Crystal	Symmetry	System	Theory	Calculated bandgap [eV]	experiment
W4SiTe8	F-43m	-	hybrid DFT (HSE06)	0.00	-
Cu$_{2}$MnGaSe$_{4}$	I$\bar{4}$2m, No. 121	-	hybrid DFT (HSE06)	0.00	-
orthorhombic silver chromate	-	-	PBE0	3.68	band gap 1.76 eV (orthorhombic, powder, UV-vis diffuse reflectance)
Ga$_{3}$AlP$_{2}$SbAs	P1, No. 1	at 1 GPa	ωB97X	5.28	-
Ba$_{4}$AsCl$_{5}$	Immm, No. 71	-	hybrid DFT (HSE06)	2.24	-
shandite-type Rh$_{3}$In$_{2}$S$_{2}$	-	-	DFT (r2SCAN)	0.00	-
Ag$_{2}$ZnSnTe$_{4}$	I$\bar{4}$, No. 82	+1.5% biaxial strain in the (001) plane	SOGGA	0.00	-
NaAgF$_{6}$	R$\bar{3}$, No. 148	-	DFT (r2SCAN)	2.08	-
AgScS$_{2}$	R$\bar{3}$m, No. 166	-	DFT (r2SCAN)	1.69	-
HfVInC	P6$_{3}$mc, No. 186	-	DFT (r2SCAN)	0.00	-
Ca$_{2}$ZnSb$_{2}$	Cmc2$_{1}$, No. 36	-	hybrid DFT (HSE06)	0.68	-
La$_{2}$FeRhO$_{6}$	P2$_{1}$/c, No. 14	-	r2SCAN+U	1.52	-
Ag$_{2}$HgSnSe$_{4}$	I$\bar{4}$, No. 82	-	hybrid DFT (HSE06)	0.54	-
CrU$_{2}$S$_{6}$	P2$_{1}$/c, No. 14	-	DFT (r2SCAN)	0.00	-
YPd$_{2}$Au$_{8}$	-	(100) thin film, about 7 Å thick (on the ordered crystal's own axes), with Li for the outermost Au	hybrid DFT (HSE06)	0.00	-
CrRuP$_{2}$	Cmc2$_{1}$, No. 36	-	DFT (r2SCAN)	0.00	-
SnC$_{2}$N$_{2}$Se$_{2}$	P$\bar{1}$, No. 2	on the lattice of SnC2N2S2	HISS	3.02	-
BeZnSe$_{2}$	R3m, No. 160	+3% uniaxial strain along [0001]	HLE17	2.93	-
Ba6Cu3N5	P42mc	-	hybrid DFT (HSE06)	1.29	-
Sc$_{4}$RhInGa$_{2}$	R$\bar{3}$m, No. 166	-	optPBE-vdW	0.00	-
In3Ga4NAs6	Cm	-	HISS	0.59	-
Li$_{5}$Co$_{2}$S$_{4}$Br	Imm2, No. 44	-	hybrid DFT (HSE06)	3.10	-
Fe$_{5}$GeB$_{2}$	I4/mcm, No. 140	-	DFT (r2SCAN)	0.00	-
Ta$_{5}$Ru$_{3}$	Cmmm, No. 65	-	hybrid DFT (HSE06)	0.00	-
La6PSb5	C2/m	(010) surface, 20.3 Å film	HSEsol	0.00	-
osmium tetraboride	P4$_{2}$/nmc, No. 137	-	hybrid DFT (HSE06)	2.73	-
fluorite CdF2	Fm-3m	-2.25% uniaxial strain along [111], other dimensions held	rSCAN	3.68	unstrained CdF2 (Fm-3m): band gap 8.0 eV (approximate value)
zinc-blende ZnSe	F-43m	+1% biaxial strain in the (110) plane	r2SCAN+D3(BJ)	1.75	unstrained ZnSe (F-43m): band gap 2.82 eV
SrYPd$_{2}$In$_{4}$	Amm2, No. 38	-	DFT (r2SCAN)	0.00	-
Zn2SnO4	I-42m	-	hybrid DFT (HSE06)	2.81	-
(001)-oriented praseodymium arsenate surface	I4$_{1}$/a, No. 88	11.5 Å film	DFT (PBEsol)	0.00	-
C$_{7}$H$_{6}$S$_{5}$	P$\bar{1}$, No. 2	-	hybrid DFT (HSE06)	2.10	-